Calculated properties

Compound, Space group, Case, Method, Remark, Result, lab value
Mg6Te5Se, "C2/m, No. 12", -, DFT-r2SCAN, -, computed direct band gap 1.055 eV, -
KScTe2, "P63/mmc, No. 194", -, DFT-PBEsol, -, computed direct band gap 1.268 eV, -
GeSe2, C2/c, -, DFT-HSE06, -, computed direct band gap 1.000 eV, GeSe2 (P21/c): band gap = 2.74 eV (at an unstated temperature)
ZnAl2O4, "Cmcm, No. 63", -, DFT-HSE06, -, computed direct band gap 5.651 eV, -
InAl3Sb2As2, "P3m1, No. 156", -, DFT-r2SCAN, -, computed direct band gap 0.192 eV, -
HfTi2O6, "Cm, No. 8", -, DFT-HSE06, -, computed direct band gap 4.044 eV, -
chalcopyrite CuGaS2, -, under biaxial strain of +1.5% in the (001) plane, DFT-HSE06, -, computed direct band gap 2.096 eV; strain-induced change in total energy 2.500 meV/atom; average in-plane stress (tensile positive) 1.382 GPa, "unstrained CuGaS2 (chalcopyrite, I-42d): band gap = 2.43 eV (direct)"
CaMgTl2BrCl5, P1, at 1 GPa, DFT-HSE06, -, computed direct band gap 4.612 eV, -
ScSb3Se6, "R-3m, No. 166", under biaxial strain of +1% in the (0001) plane, rev-vdW-DF2, doubtful: the gap is so narrow that the bands may be crossed or inverted, computed direct band gap 0.155 eV, -
Y3TaSe7, "Cmcm, No. 63", -, DD-PBE0, -, computed direct band gap 0.935 eV, -
HfZrNiS4, "Cm, No. 8", under biaxial strain of -1% in the (001) plane, DFT-HSE06, -, computed direct band gap 0.819 eV; strain-induced change in total energy 2.109 meV/atom; average in-plane stress (tensile positive) -1.763 GPa, -
LaTlS2, "R-3m, No. 166", -, DFT-PBEsol, -, computed direct band gap 2.371 eV, -
Mg2GeO4, "Imma, No. 74", external pressure of 4 GPa, SCAN0, -, computed direct band gap 6.058 eV, "Mg2GeO4 (spinel, Fd-3m): optical gap = 5.1 eV (film, spectroscopic ellipsometry)"
Sr2SnO2S2, "C2/m, No. 12", -, DFT-HSE06, -, computed direct band gap 3.665 eV, -
BeMgSn2As4, I-4, -, DFT-r2SCAN, -, computed direct band gap 0.905 eV, -
CrS2, "Fmm2, No. 42", -, HSE06+D3(BJ), -, computed direct band gap 1.317 eV; median optical transition energy 3.497 eV, -
CAl4Br6O, "R3m, No. 160", using the CAl4Cl6O cell parameters, r2SCAN+D3(BJ), -, computed direct band gap 2.486 eV, -
AlB2N3, "I-4m2, No. 119", "ε_biax = +2.25% in the (110) plane, all other strains zero", LAK, -, computed direct band gap 4.626 eV, -
ZnO, "P3m1, No. 156", +1.2% uniaxial strain parallel to [11-20], DFT-HSE06, -, computed direct band gap 2.392 eV; median optical transition energy 10.11 eV, unstrained ZnO (P63mc): band gap = 3.4 eV (0 K)
TiO2(B), "C2/m, No. 12", "+1% strain along the [010] axis, no transverse cell relaxation", SCAN0, -, computed direct band gap 5.614 eV, "unstrained TiO2 (anatase, I41/amd): smallest direct gap = 3.5 eV"
Cd5OTe4, "I-4m2, No. 119", -3.6% uniaxial strain parallel to [001], evGW0@PBEsol, -, computed direct band gap 1.080 eV, -
LaInS2, R-3m, -, evGW0@r2SCAN, -, computed direct band gap 2.990 eV, -
CdSnP2 chalcopyrite, -, -, B3PW91, -, computed direct band gap 1.471 eV, band gap = 1.17 eV
NaCaP, "F-43m, No. 216", -, r2SCAN50, -, computed direct band gap 4.954 eV, -
InAl2N3, P3m1, at 1.5 GPa, DSH, -, computed direct band gap 2.709 eV, -
NaCaLaBr6, "P3, No. 143", -, DFT-HSE06, -, computed direct band gap 5.033 eV, -
HgBe4Se4Te, Imm2, -, DFT-HSE06, -, computed direct band gap 2.315 eV, -
Zn2AsBr, P-4m2, -, DD-RSH-CAM, -, computed direct band gap 2.369 eV, -
Ra2MgF6, "I4/mmm, No. 139", "(1 0 0) slab, d_slab = 4.1 Å", SOGGA, -, computed direct band gap 6.089 eV, -
AlHfNbO6, "P42nm, No. 102", "(1 0 0) slab, d_slab = 4.7 Å", HISS+SOC, -, computed direct band gap 5.731 eV, -
KCa2BiO5, Immm, -, DFT-HSE06, doubtful: two programs disagree under PBEsol, computed direct band gap 3.083 eV; directionally averaged hole effective mass (harmonic mean) 2.222 m₀, -
SrAcGaO4, "I4mm, No. 107", -, HLE16, -, computed direct band gap 4.299 eV, -